Calculated properties

Crystal & Symmetry & System & Functional & Remark & Result & measured \\
\hline
cubic Ca$_{6}$ZrS$_{8}$ & No. 225 & - & DFT (r2SCAN) & - & minimum optical phonon frequency ω$_{min}$ at the Γ point (imaginary modes negative) 108.1 cm⁻¹ & - \\
monoclinic K$_{3}$Ac$_{2}$PuS$_{6}$ & No. 12 & - & r2SCAN+rVV10 & - & effective mass of electrons 29.00 m_e & - \\
triclinic AuCm$_{3}$O$_{6}$ & No. 2 & - & DFT (r2SCAN) & - & net magnetic moment 0.00 μB per formula unit & - \\
cubic MnRu & No. 221 & - & DFT (r2SCAN) & - & absorption cross section per unit volume of a small sphere in water from 400 to 700 nm 10 μm²/μm³; absorption cross section per unit volume of a small sphere in water from 700 to 1350 nm 4.3 μm²/μm³ & - \\
CeAgO(AsO4) & C2/c & - & hybrid DFT (HSE06) & - & calculated band gap E$_{g}$ 3.27 eV & - \\
hexagonal MoP & - & - & DFT (r2SCAN) & - & α$_{a}$ (300 K) 5.5 10⁻⁶/K; thermal expansion coefficient along the b axis at 300 K 5.5 10⁻⁶/K; lattice thermal expansion coefficient (1/c)(dc/dT) at 300 K 5.5 10⁻⁶/K & - \\
Cr3Si on Si(110), with segregated O & - & - & r2SCAN with HSE06 band edges & this method failed its lab check & n-type SBH 0.44 eV; p-type SBH 0.68 eV & - \\
monoclinic TlMgSbS$_{3}$ & No. 11 & - & r2SCAN+rVV10 & - & m$_{e}$* (DOS) 1.8 m_e; N$_{c}$ at 300 K 6.1e+19 cm⁻³; CB1–CB2 separation 0.24 eV; hole eff. mass 0.50 m_e; m$_{h}$* (DOS) 0.62 m_e; VB effective density of states at 300 K 1.2e+19 cm⁻³ & - \\
monoclinic TaIrSe$_{4}$ & No. 8 & - & hybrid DFT (HSE06) & - & calculated minimum vertical gap between the valence and conduction bands 1.05 eV; calculated fundamental gap including spin–orbit effects 0.73 eV; calculated smallest direct gap including spin–orbit coupling (SOC) 0.96 eV & - \\
monoclinic SrPbBr$_{4}$ & No. 10 & - & r2SCAN+rVV10 & - & effective mass of electrons 0.82 m_e & - \\
orthorhombic Sc$_{4}$GaBiO & No. 63 & - & DFT (r2SCAN) & - & nearest-neighbour bond length d(Sc–O) 2.12 Å; nearest-neighbour bond length d(Sc–Ga) 2.84 Å; nearest-neighbour bond length d(Sc–Bi) 2.99 Å & - \\
CaBi2Sb & P4/mmm & - & r2SCAN+rVV10 & - & shortest Bi–Bi distance 3.37 Å; nearest-neighbour bond length d(Ca–Sb) 3.37 Å & - \\
monoclinic SrCaLaSbO$_{6}$ & No. 7 & - & DFT (r2SCAN) & signs depend on the cell's orientation & piezoelectric charge constant (d$_{11}$) 1.5 pC/N; piezoelectric charge constant (d$_{12}$) -0.4 pC/N; piezoelectric charge constant (d$_{13}$) -0.4 pC/N; piezoelectric charge constant (d$_{15}$) 3.1 pC/N; piezoelectric charge constant (d$_{24}$) -2.9 pC/N; piezoelectric charge constant (d$_{26}$) 0.5 pC/N & - \\
tetragonal Pb$_{4}$SnS$_{5}$ & No. 139 & - & hybrid DFT (HSE06) & - & calculated band gap E$_{g}$ 0.38 eV & Pb0.8Sn0.2S (alloy, Pnma): band gap 1.22 eV (295 K, diffuse reflectance) \\
monoclinic Ga$_{7}$BN$_{8}$ & No. 8 & Si-on-Ga substitution (Si$_\text{Ga}$), site 2a at 0.52 0 0.0 & hybrid DFT (HSE06) & - & (0/+1) donor level above the valence band 3.40 eV; (0/+1) donor level below the conduction band 0.03 eV & - \\
tetragonal ordered LaPt$_{2}$Sb$_{1.5}$As$_{0.5}$ & No. 115 & - & DFT (r2SCAN) & - & bare conduction-electron plasma energy E$_{p}$ 3.83 eV; minimum unscreened plasma energy over polarizations 2.52 eV; lowest volume plasmon energy E$_{p}$ 14.84 eV; solar-weighted absorptance of an optically thick sample 46 %; visible light transmittance of a 10 nm film 27 %; hyperbolic bandwidth 0.00 eV & - \\
aluminum (111)/hexagonal lanthanum (0001) stack & - & - & r2SCAN+rVV10 & - & interface separation energy 2.03 J/m^2; minimum interfacial distance 2.93 Å; work function of Al minus that of La 0.753 eV & - \\
tetragonal CaPtSn$_{3}$ & No. 107 & - & DFT (r2SCAN) & - & ε$_{2}$^inter(3 eV) 15; ε$_{2}$^inter(5 eV) 6.2 & - \\
orthorhombic ordered LaSb$_{0.75}$As$_{0.25}$ & No. 65 & - & r2SCAN+rVV10 & - & occupation n_5d per La atom 1.9; occupation n_4f per La atom 0.2; occupied La 4f band center relative to the Fermi level -1.17 eV; occupation n_5s per Sb atom 1.5; occupied Sb 5s band center relative to the Fermi level -8.40 eV; occupation n_5p per Sb atom 3.8 & - \\
tetragonal VPt$_{2}$Zn & No. 123 & - & DFT (r2SCAN) & - & ρ × λ (worst axis) 16.9 ×10⁻¹⁶ Ω m² & - \\
tetragonal ZrCo$_{2}$Si$_{3}$ & No. 139 & - & DFT (PBEsol) & - & calculated band gap E$_{g}$ 0.00 eV & - \\
rhombohedral BaTiO$_{3}$ & - & interstitial Ti (Ti$_\text{i}$), in the growth that favours it most & r2SCAN with HSE06 band edges & further charges may be stable & formation energy E$_{f}$ of the defect with charge +4 for a Fermi level at the top of the valence band -7.71 eV; formation energy E$_{f}$ of the defect with charge +3 for a Fermi level at the top of the valence band -5.45 eV & - \\
hexagonal BaMo$_{3}$As$_{3}$ & No. 176 & - & DFT (r2SCAN) & - & average interband ε₂ between 800 and 2500 nm 11 & - \\
Hg6Si2O7 & C2/m & - & DFT (r2SCAN) & - & energy separation ΔE to the next valence band 0.35 eV & - \\
tetragonal Ca$_{2}$Zn$_{3}$Al$_{4}$Sn & No. 115 & - & DFT (r2SCAN) & - & absorption cross section per unit volume of a small sphere in water from 400 to 700 nm 8.8 μm²/μm³; absorption cross section per unit volume of a small sphere in water from 700 to 1350 nm 5.3 μm²/μm³ & - \\
monoclinic BaAsSe$_{3}$ & No. 14 & - & r2SCAN+rVV10 and r2SCAN & - & mean longitudinal optical phonon energy 16 meV & - \\
orthorhombic Ba$_{2}$MnHfSe$_{5}$ & No. 36 & at 600 K & r2SCAN+rVV10 & - & frequency at 50% cumulative lattice thermal conductivity 30 cm⁻¹; frequency at 90% cumulative lattice thermal conductivity 86 cm⁻¹ & - \\
monoclinic wolframite-type CuWO4 & P2/c & - & DFT (r2SCAN) & - & per-axis rms displacement of Cu atoms from equilibrium at 298 K 0.076 Å; per-axis rms displacement of W atoms from equilibrium at 298 K 0.061 Å; per-axis rms displacement of O atoms from equilibrium at 298 K 0.080 Å & - \\
AuAgF5 & C2/c & Zn substituting for Ag, 1 in 4 & rev-vdW-DF2 & - & energy of substitution -3.22 eV & - \\
ZnTe & Pmmn & - & r2SCAN+rVV10 & - & ⟨V$_{Bader}$⟩(Zn) 17.1 Å^3; ⟨V$_{Bader}$⟩(Te) 42.7 Å^3 & - \\
cubic AgHfF$_{6}$ & No. 225 & - & DFT (r2SCAN) & - & mass density 4.47 g/cm3 & - \\
orthorhombic TiTa$_{3}$B$_{4}$ & No. 25 & +2.4% uniaxial strain along [001] & MS1 & - & calculated band gap E$_{g}$ 0.00 eV & - \\